DFT results

- C9H11NO3S (space group P2_1/m): r2SCAN+rVV10 nearest-neighbour H–N distance 1.01 angstrom, nearest-neighbour C–H distance 1.08 angstrom, nearest-neighbour C–O distance 1.22 angstrom, nearest-neighbour spacing d(C–C) 1.36 angstrom, nearest-neighbour C–S distance 1.66 angstrom
- Hf2TiSe6 (space group C2/m): HSE06+D3 unit-cell parameter a 14.09 angstrom, lattice parameter b 3.676 angstrom, c 8.942 angstrom, calculated density 6.623 g/cc, mean nearest-neighbour distance 2.598 angstrom, angle β between the conventional lattice vectors a and c 107.9 °
- CeMgN2 (space group Pnma): r2SCAN meta-GGA electron band mass 11.00 m_0
- InBi2Te4 (space group Pbam): HSE06 hybrid DFT mean density of states in a window of roughly ±0.4 eV centred on E_F 0.298 states/eV per atom
- W5RhIr6 (space group Immm): r2SCAN meta-GGA average W Bader charge 0.98 e, average Rh Bader charge -0.19 e, average Ir Bader charge -0.78 e
- NaMn2Cl6 (space group C2/m): r2SCAN meta-GGA formation energy per atom -1.60 eV/atom
- Sc4MgC2S (space group P-6m2): r2SCAN meta-GGA worst-axis ρ_0λ 389 ×10⁻¹⁶ Ω m², current spin polarization -27 %
- Au2ZnIn (space group P2_1/m): r2SCAN meta-GGA electron occupation of the 5p subshell per indium atom 2.2, occupied In 5p band center relative to the Fermi level -3.85 eV
- Yb2Ni4As3P (space group Amm2): HSE06 hybrid DFT mean density of states in a window of roughly ±0.4 eV centred on E_F 0.352 states/eV per atom, energy of mixing ΔE_mix (reference states: YbNi2P2 and YbNi2As2, both in space group I4/mmm) 0.346 meV/atom
- 10H-ZnS: DFT (PBEsol) static ε_r 9.0 [measured: ZnS (F-43m): static permittivity 8.9 (300 K, oscillator fit to infrared reflectivity)]
- HfV2O6 (space group Cm): r2SCAN+U average volume per atom 11.2 Å³/atom
- La3MgC4 (space group C2/m): r2SCAN meta-GGA average La Bader charge 1.32 e, average Mg Bader charge 0.91 e, average C Bader charge -1.22 e
- quadruple perovskite CeCu3Mn4O12: r2SCAN+U absorption cross section per particle volume (C_abs/V) for a small sphere immersed in water, 400 to 700 nm 13 μm²/μm³, absorption cross section per particle volume (C_abs/V) for a small sphere immersed in water, 700 to 1350 nm 11 μm²/μm³
- trigonal K2GeF6, neutral V_F center, 27-atom cell: DFT (PBEsol) calculated largest spacing between adjacent energy levels near the Fermi level 3.402 eV, calculated energy gap between occupied and unoccupied states 0.792 eV
- C5H9Br4FeN2 (space group P2_1): r2SCAN+rVV10 net magnetization 0.00 μB/atom
- ThMoSi2 (space group Pnma): r2SCAN meta-GGA calculated VBM–CBM gap 0.00 eV
- rock-salt MgSe, conduction-band electrons: PBEsol on HSE06 bands total density-of-states effective mass at 300 K 0.62 m_0, effective density of states (300 K) 1.2 ×10¹⁹ per cm³, modelled thermoelectric power at 1 × 10¹⁸ carriers/cm³ and 300 K -380 μV K⁻¹, modeled (S²σ)_max at 300 K 9.0 μW/(cm K²), electronic dielectric constant 6.00, static dielectric constant ε_0 18.0
- B1 PbSe, conduction-band electrons: PBEsol on HSE06 bands + SOC (remark: The mobility isn't shown to be converged with the carriers' mesh of wavevectors; HSE06's gap is hardly wider than PBEsol's, or is narrower, as it can be where PBEsol inverts the bands. The scattering would then be that of the wrong states, so the values are doubtful) drift mobility at 300 K 1600 cm²/Vs, weighted carrier mobility at 300 K 190 cm²/Vs, D(300 K) 41 cm²/s, carrier momentum relaxation time τ_m at T = 300 K 82 fs, conductivity mass (300 K) 0.092 m_0, total density-of-states effective mass at 300 K 0.25 m_0
- inverse spinel FeGa2O4 (space group Imma): r2SCAN+U bulk modulus B_0 201 GPa
- Mg2Sn2Sb3N (space group C2): r2SCAN meta-GGA formation energy per atom -0.18 eV/atom
- CoNi2Ga6 (space group P-3m1): r2SCAN meta-GGA second-order elastic constant C11 180 GPa, second-order elastic constant C12 94.3 GPa, second-order elastic constant C13 90.7 GPa, second-order elastic constant C33 183 GPa, second-order elastic constant C44 41.2 GPa, second-order elastic constant C14 -5.7 GPa
- TaPd5 (space group Cmmm), +1.6% biaxial strain in the (010) plane: r2SCAN meta-GGA unit-cell parameter a 4.015 angstrom, lattice parameter b 11.40 angstrom, c 4.025 angstrom, calculated density 12.85 g/cc, mean nearest-neighbour distance 2.719 angstrom, shortest Ta–X distance (X in the first shell) 2.707 angstrom
- NbNiSi2 (space group P4/nmm): r2SCAN meta-GGA Nb 4d contribution to N(E_F) in states per eV per Nb atom 0.67, Ni 3d contribution to N(E_F) in states per eV per Ni atom 0.42, Si 3p contribution to N(E_F) in states per eV per Si atom 0.097
- Ti3Pd5 (space group P4/mmm), Cd_Pd center (next to 2 Pd and 8 Ti), 1 in 20: r2SCAN+D3(BJ)-ATM substitutional energy 1.08 eV
- TlBeGaCl4 (space group P2_1/m): r2SCAN+rVV10 shifted to the HSE06 gap static index of refraction (electronic only) 2.00, electronic dielectric constant 3.99, refractive index at 589 nm 2.06, birefringence in the long-wavelength limit 0.047, double refraction for 589 nm light 0.049, Abbe coefficient 22
- C6H6MnO6S (space group Pnma): r2SCAN+rVV10 magnitude of the S quadrupole coupling constant 25.8 MHz, highest S NQR frequency 13.2 MHz
- NiAuZn6 (space group P4/mmm): r2SCAN meta-GGA Ni 3d contribution to N(E_F) in states per eV per Ni atom 0.38, Au 5d contribution to N(E_F) in states per eV per Au atom 0.045, Zn 3d contribution to N(E_F) in states per eV per Zn atom 0.005
- Mg6Ge2Si (space group Immm): HSE06 hybrid DFT formation energy per atom -0.28 eV/atom
- CaScFe2Si2C (space group Cm): r2SCAN meta-GGA second-order elastic constant C44 67.1 GPa, second-order elastic constant C55 78.9 GPa, second-order elastic constant C66 86.9 GPa, second-order elastic constant C15 -13.3 GPa, second-order elastic constant C25 1.2 GPa, second-order elastic constant C35 19.2 GPa
- HgCdSe2 (space group Pmn2_1): r2SCAN+rVV10 convex hull distance ΔE_hull 18 meV/atom, cohesive energy E_c 2.34 eV/atom, calculated density 6.81 g/cc, formation energy with SOC -0.477 eV/atom
- Ca2MnI6, Br_I center in a sheet, 1 in 24: MACE-MPA-0 (machine-learned potential) substitutional energy -0.59 eV
- Nb6AlIn (space group Pm-3): SCAN mean density of states in a window of roughly ±0.2 eV centred on E_F 1.285 states/eV per atom